Simulation summary

Compound	Space group	Case	Method	Remark	Result	experimental value
hexagonal molybdenum ditelluride	-	-	r²SCAN+rVV10	-	lattice parameter along the a axis 3.546 Å; c-axis length 14.21 Å; crystallographic density D_x 7.539 g cm⁻³; mean nearest-neighbour distance 2.724 Å; shortest Te–X distance (X in the first shell) 2.724 Å; longest Te–neighbour distance in the first coordination sphere 2.724 Å	a = 3.521, c = 13.966 Å (2H, XRD), density 7.7 g/cm³ (hexagonal, 298 K)
CsRbSnI6	I-4m2	-	PBEsol	doubtful: the cell may not be fully relaxed	lattice parameter along the a axis 8.157 Å; c-axis length 11.43 Å; crystallographic density D_x 4.797 g cm⁻³	-
fluorite-type LaH2	Fm-3m	-	BEEF-vdW	-	lattice parameter along the a axis 5.684 Å	a = 5.667 Å (fluorite, X-ray diffraction)
In2Sb2Se3Te3	C2/m	-	r²SCAN+D3(BJ)	-	lattice parameter along the a axis 19.98 Å; lattice constant b 4.134 Å; c-axis length 7.110 Å; crystallographic density D_x 6.216 g cm⁻³; mean nearest-neighbour distance 2.827 Å; conventional-cell β 96.19 degrees	-
Mg3Zn8Ga	Cm	-	PBEsol	-	lattice parameter along the a axis 8.898 Å; lattice constant b 5.137 Å; c-axis length 8.873 Å	-
α-lead dioxide	-	-	r²SCAN	-	lattice parameter along the a axis 5.045 Å; lattice constant b 5.949 Å; c-axis length 5.479 Å; crystallographic density D_x 9.661 g cm⁻³; mean nearest-neighbour distance 2.137 Å; shortest O–X distance (X in the first shell) 2.137 Å	a = 4.948, b = 5.951, c = 5.497 Å (diffraction, on the paper's own axes), density 9.8 g/cm³ (α (columbite), X-ray)
C3H4I2O2	P21/c	under 0.5 GPa	HSE06+D3	-	lattice parameter along the a axis 12.66 Å; lattice constant b 6.505 Å; c-axis length 8.732 Å; crystallographic density D_x 3.076 g cm⁻³; mean nearest-neighbour distance 1.290 Å; shortest I–X distance (X in the first shell) 2.129 Å	-
La2Au3AgAl4	C222	lead incorporated on the aluminum sublattice (site 2 of 3), 1 out of 12	r²SCAN	-	lattice parameter along the a axis 6.343 Å; lattice constant b 6.332 Å; c-axis length 10.61 Å; ⟨d⟩ from the doped site to its 4 NNs 2.811 Å; relative variation of the volume per atom 2.017 %	-
RuMo3	P21/m	at 3 GPa	r²SCAN	-	lattice parameter along the a axis 5.415 Å; lattice constant b 2.735 Å; c-axis length 8.202 Å; crystallographic density D_x 10.63 g cm⁻³; mean nearest-neighbour distance 2.642 Å; shortest Mo–X distance (X in the first shell) 2.614 Å	-
trirutile zinc antimonate	-	-	vdW-DF2	-	lattice parameter along the a axis 4.827 Å; c-axis length 9.625 Å	a = 4.66, c = 9.24 Å (tetragonal)
MgCd3Zn2S6	Cm	-	HSE06	-	lattice parameter along the a axis 21.01 Å; lattice constant b 4.021 Å; c-axis length 6.571 Å; crystallographic density D_x 4.096 g cm⁻³; mean nearest-neighbour distance 2.417 Å; conventional-cell β 90.00 degrees	-
YScIn6	P4/mmm	-	r²SCAN	-	lattice parameter along the a axis 4.562 Å; c-axis length 9.120 Å; crystallographic density D_x 7.198 g cm⁻³; mean nearest-neighbour distance 3.189 Å	-
Y2SSe2	Immm	-	r²SCAN	-	lattice parameter along the a axis 3.987 Å; lattice constant b 5.671 Å; c-axis length 12.34 Å	-
PtNi2Ga	I-4m2	at 5 GPa	r²SCAN	-	lattice parameter along the a axis 3.727 Å; c-axis length 7.029 Å; crystallographic density D_x 13.00 g cm⁻³; mean nearest-neighbour distance 2.561 Å; shortest Ga–X distance (X in the first shell) 2.561 Å; longest Ga–neighbour distance in the first coordination sphere 2.635 Å	-
CrWN2	Cm	-	PBEsol	-	lattice parameter along the a axis 4.918 Å; lattice constant b 2.879 Å; c-axis length 5.512 Å; crystallographic density D_x 11.74 g cm⁻³; mean nearest-neighbour distance 2.095 Å; conventional-cell β 107.0 degrees	-
La2Cu3Ga4Al	P-4m2	-	r²SCAN	-	lattice parameter along the a axis 4.231 Å; c-axis length 10.46 Å	-
barium disilicide	-	slab model of the (010) surface, ~8 Å thick	PBEsol	-	lattice parameter along the a axis 7.171 Å; lattice constant b 12.14 Å; mean nearest-neighbour distance 2.642 Å; geometric thickness (center to center of the outermost atoms) 6.658 Å	-
SrCu3	R-3m	-	r²SCAN	-	lattice parameter along the a axis 4.172 Å; c-axis length 15.73 Å; crystallographic density D_x 5.846 g cm⁻³; mean nearest-neighbour distance 2.572 Å	-
Mg3Hg2SeTe4	R3m	(0001) plane strained biaxially by -2%	HSE06	-	lattice parameter along the a axis 4.449 Å; c-axis length 56.20 Å; crystallographic density D_x 5.500 g cm⁻³; mean nearest-neighbour distance 2.737 Å; shortest Mg–X distance (X in the first shell) 2.650 Å; longest Mg–neighbour distance in the first coordination sphere 2.805 Å	-
LiNb3O8	P21/c	-	r²SCAN	-	lattice parameter along the a axis 7.494 Å; lattice constant b 5.025 Å; c-axis length 15.33 Å; crystallographic density D_x 4.987 g cm⁻³; mean nearest-neighbour distance 1.892 Å; conventional-cell β 107.3 degrees	a = 7.456 Å (powder X-ray diffraction, on the paper's own axes)
wittichenite (BiCu3S3)	-	-	revPBE+D3	it relaxed far from the starting structure	lattice parameter along the a axis 6.128 Å; lattice constant b 7.408 Å; c-axis length 10.397 Å	a = 6.706 Å (300 K, powder XRD, on the paper's own axes)
aluminum	I4/mmm	bismuth substitutional, 1 out of 36	r²SCAN	-	lattice parameter along the a axis 2.858 Å; c-axis length 4.026 Å; ⟨d⟩ from the doped site to its 12 NNs 2.983 Å; relative variation of the volume per atom 3.323 %	-
matlockite-type bismuth oxybromide	-	-	vdW-DF2	-	lattice parameter along the a axis 4.050 Å; c-axis length 8.704 Å	a = 3.926, c = 8.103 Å (PbFCl type, 298 K)
MgSc2HfO6	R3	-	r²SCAN	-	lattice parameter along the a axis 5.311 Å; c-axis length 14.21 Å; crystallographic density D_x 5.579 g cm⁻³; mean nearest-neighbour distance 2.048 Å	-